formula & symmetry & method & result & experiment \\
\hline
eta2-AlCu & - & EAM (force field) & volume per atom 13.4 Å3/atom & volume 14.03 Å³/atom (diffraction) \\
V$_2$Cu & P2$_1$/m & r2SCAN meta-GGA & stiffness matrix element C$_{44}$ 75.6 GPa; stiffness matrix element C$_{55}$ 62.6 GPa; stiffness matrix element C$_{66}$ 44.6 GPa; stiffness matrix element C$_{15}$ -3.7 GPa; stiffness matrix element C$_{25}$ 8.3 GPa; stiffness matrix element C$_{35}$ -8.9 GPa & - \\